Ga$_{5}$AgSe$_{4}$S$_{4}$ [#111], evaluated at temperature T = 300 K
functional: r2SCAN
lattice thermal conductivity (a): 3.8 W/(m K)
lattice thermal conductivity (b): 3.8 W/(m K)
lattice thermal conductivity (c): 1.0 W/(m K)

CuCo$_{2}$La$_{2}$ [#71]
functional: r2SCAN
shear modulus: 20.9 GPa
Young's modulus: 57.2 GPa
Poisson ratio: 0.37
density: 7.65 g/cm³
hydrostatic bulk modulus: 71.1 GPa
universal anisotropy index: 1.4

ZnCdSe$_{2}$ [#115]
functional: HSE06
calculated least direct gap: 1.84 eV
measured: ZnCdSe2 (alloy, F-43m): band gap 2.1 eV (experimental value quoted from Adachi's 2009 compilation)

LiO$_{8}$ [#5], under biaxial strain of -1.6% in the (001) plane
functional: r2SCAN
density of states within about 0.2 eV of the Fermi level: 0.259 states/eV per atom
energy relative to the unstrained cell: 1.756 meV/atom
mean in-plane stress, positive in tension: -1.882 GPa